Compound	Space group	Case	Functional	Remark	Result	experiment
Sr2ClF3	Pn-3m	-	vdW-DF-C09	doubtful: the cell and its end members may not have kept one structure	formation energy referenced to the Fm-3m phases of SrF2 and SrCl2 201.3 meV atom⁻¹	-
LaYSi2O7	C2	-	PET-MAD, quasi-harmonic to first order (on a structure that the potential relaxed and DFT didn't)	-	average linear thermal expansion coefficient at 300 K (machine-learning potential) 2.6 ×10⁻⁶ K⁻¹; mean linear thermal expansion coefficient from 300 to 1000 K predicted by a machine-learning potential 3.8 ×10⁻⁶ K⁻¹; average Grüneisen parameter at 300 K from a machine-learning potential 0.43	-
D019 MoCo3	P6_3/mmc	-	DFT (PBE)	-	B0 264 GPa	-
SnPb3O4	I4mm	2D sheet, 1 layer	rVV10	-	cleaving energy 0.48 J m⁻²	-
ordered GeS0.5Se0.5	P2_1/m	2D sheet, 1 layer	rev-vdW-DF2	-	cleaving energy 0.50 J m⁻²	-
SnSSe	C2	C2 order	PBE+D3	doubtful: it relaxed to a cell whose proportions differ from the given one's by over 8%	calculated band-gap energy 1.22 eV	SnSSe (alloy, P-3m1): band gap 1.59 eV (nanostructure, diffuse reflectance)
Ba2AgAuP2	P-6m2	-	r²SCAN+rVV10	-	heat of formation -0.96 eV/atom	-
Li8SiAs	R-3m	-	DFT (PBE)	-	mean atomic volume 15.2 A^3/atom	-
RuPo2	Pnnm	-	r²SCAN+rVV10	-	B0 102 GPa	-
MnTe2	P-3m1	double counting: fixed, kelvin: 600	PBEsol+DMFT at 600 K with a fixed double counting	-	magnetic-ion contribution to the states at the poorer edge of the DMFT gap (0 if there is no gap or a wide band sets it) 0.0 %	-
NaBF4	I-4	-	DFT (PBE)	-	B0 2 GPa	-
tetragonal Na3SbS4	P-42_1c	-	DFT (r2SCAN)	-	net spin moment 0.00 μB/atom	-
La2RuAlSi	Imm2	-	DFT (r2SCAN)	-	heat of formation -0.54 eV/atom	-
(NO)(BrF4)	I4cm	-	hybrid DFT (HSE06)	-	calculated band-gap energy 3.28 eV	-
Ba2MgWO6	P-3m1	-	r²SCAN+U	-	density 6.41 g cm⁻³	-
MoSeTe	P63mc	sheet, 1 layer	MS2	doubtful: it includes the strain energy of another functional's geometry	heat of formation -0.47 eV/atom	-
PtHf2Se4S2	C2/m	-	r²SCAN+D4	-	density 7.18 g cm⁻³; ΔE vs. competing phases 106 meV atom⁻¹	-
FeTaO4	P2/c	-	r²SCAN+U	-	maximum local moment m_max 4.02 μ_B; saturation magnetisation μ_0M_s 0.00 T; lowest energy among non-FM spin configurations, referenced to FM -16 meV per magnetic atom	FeTaO4 (P42/mnm): ordered moment 2.96 μB (for Fe, 77 K)
Ga(NH3)2F3	C2/m	-	optB86b-vdW	-	calculated band-gap energy 5.35 eV	-
LiZnIn	P-6m2	-	DFT (PBEsol)	-	density 5.60 g cm⁻³; DOS at EF 0.25 per eV per atom	-
gamma-TiAl	P4/mmm	+1.5% biaxial strain in the (001) plane	DFT (PBEsol)	-	electronic density of states near the Fermi level (within about 0.2 eV) 0.908 states/eV per atom; mean carrier speed at the Fermi energy 3.674 10⁵ m/s; free-carrier plasma energy averaged over all directions 4.829 eV; free-carrier plasma energy in the ab plane 4.998 eV; intraband plasma frequency ωp (E ∥ c) 4.473 eV; mean ρ0 × λ over crystal directions 8.827 10⁻¹⁶ Ω m²	-
Na3Au	Fm-3m	-	DFT (r2SCAN)	-	net spin moment 0.00 μB/atom	-
RaSnSe2S	Pnma	-	r²SCAN+rVV10	-	density 6.30 g cm⁻³; ΔE vs. competing phases 30 meV atom⁻¹; energy of cohesion 3.95 eV/atom	-
BaSrHfTiO6	Pmmm	-	DFT (PBEsol)	-	ΘD (elastic) 546.3 K	-